[r2SCAN+rVV10] manganese aluminum arsenide (Mn3AlAs3) (space group I-4m2): average volume per atom = 19 A^3/atom
[DFT-r2SCAN] BiC2SnTi4 (space group P-6m2): (ρλ)_max (worst transport axis) = 59.5 ×10⁻¹⁶ Ω m²
[DFT-r2SCAN] M'-yttrium tantalate (space group P2/c): calculated direct gap Eg^dir = 4.97 eV; vs measured: YTaO4 (C2/c): band gap = 5.0 eV (transmittance)
[DFT-r2SCAN] rubidium strontium cadmium fluoride (RbSr2CdF8) (space group Pmmm): separation of the two highest valence bands in the VBM spin channel = 0.00 eV
[r2SCAN with HSE06 band edges] lanthanum selenite (space group Pnma), Y_La, defect formation energy minimized over growth conditions (remark: further charges may be stable): midgap formation energy = 0.48 eV
[DFT-PBEsol] zinc-blende magnesium telluride, uniaxial ε_[001] = +2%, ε⊥ = 0 (remark: without LO-TO splitting): maximum zone-center phonon frequency (no LO-TO splitting) = 233 1/cm; vs measured: unstrained MgTe (phase not stated): zone-centre TO phonon = 235 cm⁻¹ (300 K, Raman spectroscopy)
[UppASD on a fit to orders in HSE06] CuFeO5SrY (space group P4mm), couplings: orders-hse06, transition: Néel, kelvin: 300: frequency at the top of the magnon spectrum at 300 K = 76.0 THz, highest-energy magnon linewidth at 300 K = 4.1 THz, AFM transition temperature T_N (as used in spin dynamics) = 688 K
[DFT-r2SCAN] intermetallic Ta4V3W (space group P4/mmm): ΔHf = 0.0 eV/atom
[DFT-r2SCAN] intermetallic Fe5Rh6Cu (space group Cmmm): ΔHf = -0.2 eV/atom
[DFT-r2SCAN] intermetallic Er2Fe14Co3 (space group P63/mmc) (remark: 4f moments left out): net spin moment = 2.2 μB per atom
[DFT-r2SCAN] ScPt3 on InAlAs2(001): interface energy E_int = 0.72 J/m^2
[DFT-r2SCAN] lithium yttrium neptunium selenide (Li3YNp2Se6) (space group C2/m): net spin moment = 0.7 μB per atom